DFT results

SrCoNi (space group Imma)
functional: r2SCAN
on-site magnetic moment m_Sr: -0.10 Bohr magnetons
on-site magnetic moment m_Ni: 0.33 Bohr magnetons
on-site magnetic moment m_Co: 1.81 Bohr magnetons

V3RuIr2 (space group P4/mmm)
functional: r2SCAN
absorptive part of the interband relative permittivity at 3 eV: 32
absorptive part of the interband relative permittivity at 5 eV: 11

Rh4PdGa5 (space group P4/mmm)
functional: r2SCAN
elastic stiffness C11: 293 GPa
elastic stiffness C12: 137 GPa
elastic stiffness C13: 166 GPa
elastic stiffness C33: 234 GPa
elastic stiffness C44: 68.9 GPa
elastic stiffness C66: 67.9 GPa

Zr4PdN2 (space group Cmcm)
functional: r2SCAN
intensity reflection coefficient at 450 nm: 45 %
intensity reflection coefficient at 550 nm: 49 %
intensity reflection coefficient at 633 nm: 52 %
intensity reflection coefficient at 650 nm: 52 %

Mg2WO5 (space group Cmcm), electrons
functional: HSE06+SOC
S at carrier concentration 1e+18 cm⁻³ and T = 600 K: -642 μV K⁻¹
S at carrier concentration 1e+19 cm⁻³ and T = 600 K: -445 μV K⁻¹
S at carrier concentration 1e+20 cm⁻³ and T = 600 K: -252 μV K⁻¹
S at carrier concentration 1e+21 cm⁻³ and T = 600 K: -95 μV K⁻¹

CaLaON (space group P4/mmm)
functional: r2SCAN+SOC
remark: The undoped crystal's own electrons and holes change the coefficient by 10 μV/K or more up to 10¹⁹ per cm³ at 600 K and up to 10²⁰ at 900 K, and the second set's often at heavier doping and lower temperature too. Those values, of which some even have their sign reversed, hang on the gap, and on giving electrons and holes the same relaxation time. r2SCAN usually makes a gap too narrow. HSE06 gives these bands a gap of 0.90 eV
S (undoped, 300 K): -133 μV K⁻¹
S (undoped, 600 K): -89 μV K⁻¹
S (undoped, 900 K): -74 μV K⁻¹

Ca2Ti3O8 (space group C2/m), electron self-trapping
functional: r2SCAN
energy gain of the trapped state over the delocalized state: 0.53 eV
depth of the level below the bottom of the conduction band: 1.41 eV
lattice distortion energy: 0.88 eV

Sc3AlN4 (space group R-3m)
functional: PBEsol
lowest optical phonon frequency at Γ (imaginary shown as negative): 151.5 cm-1
κl,avg (300 K): 21.24 W/mK
in-plane (⊥ c) lattice thermal conductivity at room temperature: 22.09 W/mK
κph ∥ c at room temperature: 19.54 W/mK
orientation-averaged phonon thermal conductivity at room temperature for isotopically pure material: 21.24 W/mK

SrNi3P3 (space group Pm-3n)
functional: r2SCAN
electric field gradient asymmetry η at the phosphorus nucleus: 0.00

NbV3C2As2 (space group P3m1)
functional: r2SCAN
average QTAIM atomic volume of Nb: 12.2 Å³
average QTAIM atomic volume of V: 8.8 Å³
average QTAIM atomic volume of C: 11.5 Å³
average QTAIM atomic volume of As: 19.0 Å³

K2CrSb2S6 (space group C2/m)
functional: r2SCAN+rVV10
magnetic moment: 0.2 μB per atom

hexagonal strontium manganese trioxide (space group P6_3/mmc)
functional: r2SCAN+U
incompressibility: 140 GPa
observed: bulk modulus 136 GPa (4-layer polytype, powder, compression in nitrogen medium to 40 GPa)

La4N2Se3 (space group C2/c), temp. 600 K
functional: r2SCAN+rVV10
frequency at 50% cumulative lattice thermal conductivity: 44 cm-1
frequency at 90% cumulative lattice thermal conductivity: 152 cm-1

YPtIn4 (space group Cmcm)
functional: r2SCAN
absorptive part of the interband relative permittivity at 3 eV: 16
absorptive part of the interband relative permittivity at 5 eV: 6.3

Bi2Se2Te (space group R3m)
functional: LDA
incompressibility: 45 GPa

scheelite-type barium tungsten oxide, rhenium substituting for tungsten, substituted fraction x = 1/4
functional: mBEEF
cell spin magnetic moment: 1 Bohr magnetons
maximum local spin moment: 0.646 Bohr magnetons